DFT results

- SnHfSrBaO6 (space group F-43m): GW (G0W0 from r2SCAN) calculated least direct gap 6.40 eV, quasiparticle weight at valence top 0.77, quasiparticle weight at conduction bottom 0.84, calculated band gap with spin-orbit coupling 6.40 eV, calculated least direct gap with spin-orbit coupling 6.40 eV
- TaLi2NaO4 (space group I-42m): HSE06 calculated least direct gap 7.26 eV, calculated band gap with spin-orbit coupling 6.49 eV, calculated least direct gap with spin-orbit coupling 7.23 eV
- Pu3TeCl7 (space group P3m1): HSE06 calculated least direct gap 2.78 eV
- UMn2Na3Se6 (space group C2/m): r2SCAN calculated least direct gap 0.61 eV, calculated band gap with spin-orbit coupling 0.47 eV
- siliceous ferrierite (SiO2) (space group Immm): r2SCAN calculated least direct gap 6.44 eV [measured: SiO2 (P42/mnm): optical gap 8.75 eV (single crystal, 290 K, optical absorption threshold)]
- NaCsGe2Br6 (space group C2/c): r2SCAN+rVV10 calculated least direct gap 3.27 eV
- Ca3N4 (space group C2/m): HSE06 calculated least direct gap 0.47 eV, calculated band gap with spin-orbit coupling 0.41 eV, calculated least direct gap with spin-orbit coupling 0.47 eV
- La2O2(O2) (space group C2/m): r2SCANh calculated least direct gap 5.11 eV, calculated band gap with spin-orbit coupling 4.90 eV, density 6.13 g/cm³, energy above competing phases -64 meV/atom